Reported measurements

Task: give the experimental result for YTiO3 (Pnma, 20 atoms per cell, 293 K, diffraction).
Answer: unit cell volume 231 Å³